1. I4/mmm NbGa3(001) on P4/nmm WO3(001): r²SCAN+rVV10 with HSE06 band edges (remark: this method failed a lab check: a barrier's change between two metals on one substrate) Schottky barrier height for electrons -0.96 eV, Schottky barrier height for holes 2.63 eV
2. ZrSc2Ir6Co3 (space group C2/m): r2SCAN average distance between Zr and its 12 nearest neighbours 2.765 Å, average distance between Sc and its 12 nearest neighbours 2.755 Å
3. NbNO (space group C2/m): MACE-MPA-0 (machine-learned potential) E<sub>form</sub> -1.73 eV/atom
4. AgAu2Zn8 (space group Immm): r2SCAN spectral width of the hyperbolic regime 0.00 eV, average imaginary part of the interband relative permittivity (800–2500 nm) 48
5. CoGe<sub>2</sub>Se<sub>6</sub> (space group C2/m): r²SCAN+rVV10 E<sub>form</sub> -0.23 eV/atom
6. Mg2In2Se5 (space group P-3m1), Li on Mg's site, in the growth that favours it most: r²SCAN+rVV10 with HSE06 band edges formation energy E<sub>f</sub> of the defect with charge +1 for a Fermi level at the top of the valence band 0.97 eV, formation energy E<sub>f</sub> of the defect with charge 0 for a Fermi level at the top of the valence band 1.03 eV, formation energy E<sub>f</sub> of the defect with charge -1 for a Fermi level at the top of the valence band 1.53 eV
7. Zr6NiSn2 (space group P-62m): PBEsol average DOS within approximately ±0.2 eV of the Fermi level 1.037 states/eV per atom
8. Ba<sub>5</sub>Ta<sub>4</sub>O<sub>14</sub> (space group Amm2), (001)-oriented surface: RPBE RPBE adsorption energy of H -0.42 eV
9. Ag<sub>3</sub>Sc<sub>3</sub>ZrS<sub>8</sub> (space group R-3m): r²SCAN + SOC undoped Seebeck coefficient at 900 K in the density-of-states scattering model 362 μV K⁻¹
10. Ba<sub>3</sub>V(BO<sub>3</sub>)<sub>3</sub> (space group R-3): r²SCAN+U EFG tensor eigenvalue V<sub>zz</sub> for Ba -11.0 ×10²¹ V/m², asymmetry parameter η of the Ba EFG tensor 0.41, magnitude of C<sub>Q</sub>(Ba) 62.5 MHz, highest ν<sub>NQR</sub>(Ba) 32.1 MHz, EFG tensor eigenvalue V<sub>zz</sub> for B 2.69 ×10²¹ V/m², asymmetry parameter η of the B EFG tensor 0.14
11. Ba<sub>4</sub>PtRe<sub>2</sub>O<sub>12</sub> (space group C2/m): r2SCAN hole effective mass along the b axis 1.1 m₀, effective mass of holes at 3° to the c-axis 30 m₀
12. Ti<sub>5</sub>Co<sub>4</sub>In (space group P4/mmm): r2SCAN worst-axis resistivity scaling figure of merit ρ<sub>0</sub> × λ 34.2 ×10⁻¹⁶ Ω m², transport spin polarisation 46 %
13. Ba<sub>2</sub>ZnBi<sub>5</sub> (space group I4mm): r²SCAN+rVV10 unscreened free-carrier plasma energy ħω_p 4.55 eV, minimum principal-axis bare plasma energy ħω_p,min 3.47 eV, lowest plasmon excitation energy 10.26 eV, localized surface plasmon resonance quality factor −ε<sub>1</sub>/ε<sub>2</sub> at 633 nm 1.0, α<sub>s</sub> (opaque sample) 33 %, visible light transmittance of a 10 nm film 36 %
14. Fe<sub>8</sub>Ni (space group C2/m): r2SCAN E<sub>form</sub> -0.04 eV/atom
15. ordered Mg<sub>0.75</sub>Hg<sub>0.25</sub>S (space group Pmn2<sub>1</sub>), electrons: HSE06 + SOC thermopower S with 1e+18 carriers/cm³ at 600 K -421 μV K⁻¹, thermopower S with 1e+19 carriers/cm³ at 600 K -230 μV K⁻¹, thermopower S with 1e+20 carriers/cm³ at 600 K -81 μV K⁻¹
16. YC (space group C2/m): SevenNet-l3i5 (machine-learned potential) average volume per atom 18.5 Å3/atom
17. La4Ti3O12 (space group P-1): HSE06 calculated bandgap energy 4.86 eV; vs expt.: La4Ti3O12 (R-3): optical gap 3.9 eV (at an unstated temperature, from a diffuse-reflectance Tauc plot, on a powder)
18. Hf15SnGe16 (space group Cm): r2SCAN bulk modulus B<sub>0</sub> 128 GPa
19. RhNiMg<sub>2</sub> (space group P4/mmm): r2SCAN average volume per atom 14.2 Å3/atom
20. Rb<sub>3</sub>HSe<sub>2</sub>O<sub>8</sub> (space group C2/c), electrons: r²SCAN + SOC thermopower S with 1e+18 carriers/cm³ at 300 K -421 μV K⁻¹, thermopower S with 1e+19 carriers/cm³ at 300 K -229 μV K⁻¹, thermopower S with 1e+20 carriers/cm³ at 300 K -78 μV K⁻¹
21. CaSF (space group I4/mmm): r2SCAN energy above the ground-state hull 56 meV per atom, atomization energy per atom 4.86 eV/atom, theoretical density 2.85 g/cm^3
22. Tl<sub>12</sub>Ti<sub>5</sub>O<sub>16</sub> (space group I23): r2SCAN magnetic moment 0.00 μB/atom
23. Y6Zn5In (space group Immm): r2SCAN unscreened free-carrier plasma energy ħω_p 3.31 eV, minimum principal-axis bare plasma energy ħω_p,min 3.22 eV, lowest plasmon excitation energy 12.66 eV, α<sub>s</sub> (opaque sample) 47 %, visible light transmittance of a 10 nm film 24 %, spectral width of the hyperbolic regime 0.00 eV
24. SiBr<sub>2</sub>Cl (space group C2/m), at a pressure of 1.5 GPa: r²SCAN+D3(BJ) (remark: without LO-TO splitting) top zone-centre optical mode 600 cm^-1
25. GaN, Li–Be complex (Li<sub>Ga</sub>–Be<sub>i</sub>): HSE06 (remark: Li_Ga–Be_i can rearrange into a lower defect; shallow levels aren't counted) most positive stable charge state 1 e
26. C<sub>11</sub>H<sub>9</sub>Cl<sub>2</sub>N<sub>3</sub>O (space group P-1): r²SCAN+rVV10 mean net atomic charge of C from Bader analysis 0.33 e, mean net atomic charge of H from Bader analysis 0.09 e, mean net atomic charge of O from Bader analysis -1.19 e, mean net atomic charge of N from Bader analysis -0.96 e, mean net atomic charge of Cl from Bader analysis -0.21 e
27. BaMg<sub>2</sub>Ga<sub>2</sub>N<sub>4</sub> (space group Cm): r2SCAN NLO coefficient d<sub>powder</sub> 7.85 pm/V, max. d<sub>SHG</sub> (all polarizations parallel) 15.1 pm/V, nonlinear optical Miller delta δ<sub>M</sub> 0.071 pm/V
28. WO<sub>3</sub> (space group P2<sub>1</sub>/c), 600 K: r2SCAN ω at 50% κ<sub>ph</sub> accumulation 88 cm^-1, ω at 90% κ<sub>ph</sub> accumulation 330 cm^-1
29. NaNbS<sub>3</sub> (space group Amm2): RPA@r²SCAN (remark: doubtful: it includes the strain energy of another functional's geometry) E<sub>form</sub> -1.02 eV/atom
30. pseudowollastonite (CaSiO<sub>3</sub>) (space group C2/c), Li-on-Ca substitution, reduced coordinates (0, 0.66, 0.25), position 4e: r²SCAN with HSE06 band edges (remark: further charges may be stable) number of unpaired electrons in the 0 charge state 1, number of unpaired electrons in the -1 charge state 0.00
31. CdPb<sub>2</sub>S<sub>3</sub> (space group Immm): optPBE-vdW (remark: doubtful) average electron effective mass 0.20 m₀
32. Sn7Si (space group R3m): r2SCAN (remark: without LO-TO splitting) top zone-centre optical mode 324 cm^-1